Computed values

Crystal, Space group, System, Functional, Result, observed
PbCl2, Fm-3m, -, PBEsol, lowest optical phonon at the zone centre (negative if imaginary) 78.69 cm⁻¹; mean linear thermal expansion coefficient at 300 K 30.98 10⁻⁶/K; heat capacity at constant pressure at 300 K 78.48 J/(mol K); entropy at 298.15 K 135.87 J/(mol K), "PbCl2 (C23, Pnma): heat capacity 77.8 J/(mol K) (298 K); PbCl2 (Pnma): linear thermal expansion coefficient 31 10⁻⁶/K (293 to 393 K), standard entropy 136 J/(mol K) (298.15 K)"
HfTaC₂, "P4/mmm, no. 123", -, PBEsol, mean linear thermal expansion coefficient at 300 K 5.365 10⁻⁶/K; mean Grüneisen parameter at 300 K 1.798; heat capacity at constant pressure at 300 K 75.24 J/(mol K); entropy at 298.15 K 79.28 J/(mol K), "HfTaC2 (alloy, Fm-3m): linear thermal expansion coefficient 7.41 10⁻⁶/K (95.7% dense, 298 to 2273 K)"
MoPt, "Pmma, no. 51", -, PBEsol, lowest optical phonon at the zone centre (negative if imaginary) 97.24 cm⁻¹; mean linear thermal expansion coefficient at 300 K 6.524 10⁻⁶/K; mean Grüneisen parameter at 300 K 2.235; heat capacity at constant pressure at 300 K 48.74 J/(mol K); entropy at 298.15 K 65.28 J/(mol K), -
rock-salt LaP, Fm-3m, -, PET-OMAD-S (machine-learned potential), mean linear thermal expansion coefficient at 300 K 16.40 10⁻⁶/K; mean Grüneisen parameter at 300 K 2.287; heat capacity at constant pressure at 300 K 49.52 J/(mol K); entropy at 298.15 K 77.10 J/(mol K), "heat capacity 44.36 J/(mol K) (single crystal, 300 K, relaxation calorimetry)"
layered α-LiAlO₂, -, -, PET-OMAD-S (machine-learned potential), lowest optical phonon at the zone centre (negative if imaginary) 242.5 cm⁻¹; mean linear thermal expansion coefficient at 300 K 12.56 10⁻⁶/K; thermal expansion coefficient across the c axis at 300 K 12.58 10⁻⁶/K; thermal expansion coefficient along the c axis at 300 K 12.54 10⁻⁶/K; mean Grüneisen parameter at 300 K 1.400; heat capacity at constant pressure at 300 K 70.60 J/(mol K), "heat capacity 67.83 J/(mol K) (α, 298.15 K); LiAlO2 (phase not stated): linear thermal expansion coefficient 12.4 10⁻⁶/K (298 to 1273 K); LiAlO2 (γ, P41212): linear thermal expansion coefficient 15 10⁻⁶/K (single crystal, along c)"
RuIr, "P3̄m1, no. 164", -, PBEsol, entropy at 298.15 K 62.42 J/(mol K), -
Cs2LiYBr6, Fm-3m, -, "PBEsol, harmonic", vibrational entropy at 298 K by PBEsol 513 J/(mol K); lowest phonon among the waves that double the cell (negative if imaginary) by PBEsol 18 cm⁻¹; highest phonon at Γ without the LO shift by PBEsol 223 cm⁻¹; mean phonon frequency by PBEsol 93 cm⁻¹; zero-point energy by PBEsol 17.2 meV per atom; ratio of the lowest phonon gap's upper edge to its lower (1 if there is no gap) by PBEsol 1.37, -
BaSr₂GaS₄Cl, "I4/mcm, no. 140", -, "a learned potential, harmonic, on a structure that the potential relaxed and DFT didn't", ratio of the lowest phonon gap's upper edge to its lower (1 if there is no gap) by a learned potential 1.46; zero-point energy by a learned potential 32.0 meV per atom; vibrational entropy at 298 K by a learned potential 306.9 J/(mol K), -
Hf₃TiH₈, "I4/mmm, no. 139", -, PET-OMAD-S (machine-learned potential), mean linear thermal expansion coefficient at 300 K 6.409 10⁻⁶/K; mean Grüneisen parameter at 300 K 1.284; heat capacity at constant pressure at 300 K 118.58 J/(mol K); entropy at 298.15 K 157.7 J/(mol K), -
SrMgVN₃, "P2₁, no. 4", -, "r2SCAN, harmonic", ratio of the lowest phonon gap's upper edge to its lower (1 if there is no gap) by r2SCAN 1.04; zero-point energy by r2SCAN 72.1 meV per atom; vibrational entropy at 298 K by r2SCAN 112.8 J/(mol K), -
α-Hg₃S₂Cl₂, -, temperature: 300, "PET-MAD, anharmonic (SCPH), at 300 K, on a structure that the potential relaxed and DFT didn't", volume at 300 K by SCPH in a learned potential 27.09 Å³ per atom; vibrational entropy at 300 K by SCPH in a learned potential 304.5 J/(mol K), volume 25.52 Å³/atom (diffraction)
ScNi2H6, P6/mmm, -, "PBEsol, harmonic", ratio of the lowest phonon gap's upper edge to its lower (1 if there is no gap) by PBEsol 1.13; zero-point energy by PBEsol 150.2 meV per atom; vibrational entropy at 298 K by PBEsol 108.9 J/(mol K); harmonic heat capacity at 298 K by PBEsol 99.0 J/(mol K), -
WC-type MoP, -, -, PBEsol, lowest optical phonon at the zone centre (negative if imaginary) 409.9 cm⁻¹; mean linear thermal expansion coefficient at 300 K 5.167 10⁻⁶/K; thermal expansion coefficient across the c axis at 300 K 5.271 10⁻⁶/K; thermal expansion coefficient along the c axis at 300 K 4.960 10⁻⁶/K; mean Grüneisen parameter at 300 K 1.454; heat capacity at constant pressure at 300 K 42.72 J/(mol K), -
Si₃O₄NCl, "Cm, no. 8", -, "PBEsol, harmonic", ratio of the lowest phonon gap's upper edge to its lower (1 if there is no gap) by PBEsol 1.1; zero-point energy by PBEsol 95.8 meV per atom; vibrational entropy at 298 K by PBEsol 138.6 J/(mol K), -
Mg₂Rh₂Ge, "P4/mbm, no. 127", -, "a learned potential, quasi-harmonic to first order, at constant pressure, on a structure that the potential relaxed and DFT didn't", heat capacity at constant pressure at 300 K by a learned potential 117.0 J/(mol K), -
Mg₃Sb₂, "P3̄m1, no. 164", pressure: 3 GPa, PET-OMAD-S (machine-learned potential), lowest optical phonon at the zone centre (negative if imaginary) 83.09 cm⁻¹; mean linear thermal expansion coefficient at 300 K 17.99 10⁻⁶/K; thermal expansion coefficient across the c axis at 300 K 17.11 10⁻⁶/K; thermal expansion coefficient along the c axis at 300 K 19.74 10⁻⁶/K; mean Grüneisen parameter at 300 K 1.889; heat capacity at constant pressure at 300 K 120.80 J/(mol K), "Mg3Sb2 (P-3m1) at ambient pressure: linear thermal expansion coefficient 22.3 10⁻⁶/K (polycrystal, 300 to 773 K, dilatometry), heat capacity 120 J/(mol K) (290 to 373 K); Mg3Sb2 (trigonal, CaAl2Si2-type, P-3m1) at ambient pressure: linear thermal expansion coefficient 18.8 10⁻⁶/K (in the basal plane, 299 to 770 K, multi-temperature synchrotron powder XRD), linear thermal expansion coefficient 24.2 10⁻⁶/K (along c, 299 to 770 K, multi-temperature synchrotron powder XRD)"
zinc-blende CdS, "F4̄3m, no. 216", -, LDA, mean linear thermal expansion coefficient at 300 K 2.675 10⁻⁶/K; mean Grüneisen parameter at 300 K 0.345; heat capacity at constant pressure at 300 K 46.04 J/(mol K); entropy at 298.15 K 71.22 J/(mol K), "CdS (P63mc): heat capacity 47.38 J/(mol K), standard entropy 72.2 J/(mol K) (298.15 K, evaluated table of thermochemical data); CdS (wurtzite, P63mc): linear thermal expansion coefficient 4 10⁻⁶/K, Grüneisen parameter -0.8 (low-temperature limit, from thermal expansion)"
rock-salt VN, "Fm3̄m, no. 225", "double counting: fixed, kelvin: 600", "PBEsol+DMFT at 600 K with a fixed double counting, paramagnetic", "paramagnet's gap by DMFT 0.0 eV; mass enhancement by DMFT 1.6; electronic heat capacity coefficient γ by DMFT, per formula unit 6.6 mJ/(mol K²); paramagnet's largest lasting local moment along one axis by DMFT 0.5 μB; largest instantaneous local moment along one axis by DMFT 1.81 μB", "VN (B1, Fm-3m): Sommerfeld coefficient 8.6 mJ/(mol K²) (low-temperature specific heat); VN (NaCl type, Fm-3m): band gap 0 eV (a metal, no gap)"
HgZnS2, R3m, -, PBEsol, lowest optical phonon at the zone centre (negative if imaginary) 37.76 cm⁻¹; mean linear thermal expansion coefficient at 300 K 5.163 10⁻⁶/K; mean Grüneisen parameter at 300 K 0.597; heat capacity at constant pressure at 300 K 92.48 J/(mol K); entropy at 298.15 K 146.08 J/(mol K), -
Li2AuSn, F-43m, at 8 GPa, PBEsol, lowest optical phonon at the zone centre (negative if imaginary) 146.4 cm⁻¹; mean linear thermal expansion coefficient at 300 K 11.87 10⁻⁶/K; mean Grüneisen parameter at 300 K 1.522; heat capacity at constant pressure at 300 K 90.20 J/(mol K); entropy at 298.15 K 121.60 J/(mol K), -
KN₃, "C2/m, no. 12", -, "r2SCAN, harmonic", ratio of the lowest phonon gap's upper edge to its lower (1 if there is no gap) by r2SCAN 3.01; zero-point energy by r2SCAN 90.6 meV per atom; vibrational entropy at 298 K by r2SCAN 107.2 J/(mol K); harmonic heat capacity at 298 K by r2SCAN 72.4 J/(mol K), "KN3 (tetragonal, I4/mcm): standard entropy 86 J/(mol K)"
Mg5Ga2Pb, I4/mcm, -, "PBEsol, quasi-harmonic to first order, at constant pressure, with the electrons' part, if any", heat capacity at constant pressure at 300 K by PBEsol 197.6 J/(mol K), -
LiZr2S4, Fd-3m, -, "PBEsol, quasi-harmonic to first order, at constant pressure, with the electrons' part, if any", heat capacity at constant pressure at 300 K by PBEsol 159.6 J/(mol K), -
Ba₂AlTaO₆, "Fm3̄m, no. 225", -, "a learned potential, harmonic, at constant volume, on a structure that the potential relaxed and DFT didn't", harmonic heat capacity at 298 K by a learned potential 195 J/(mol K), -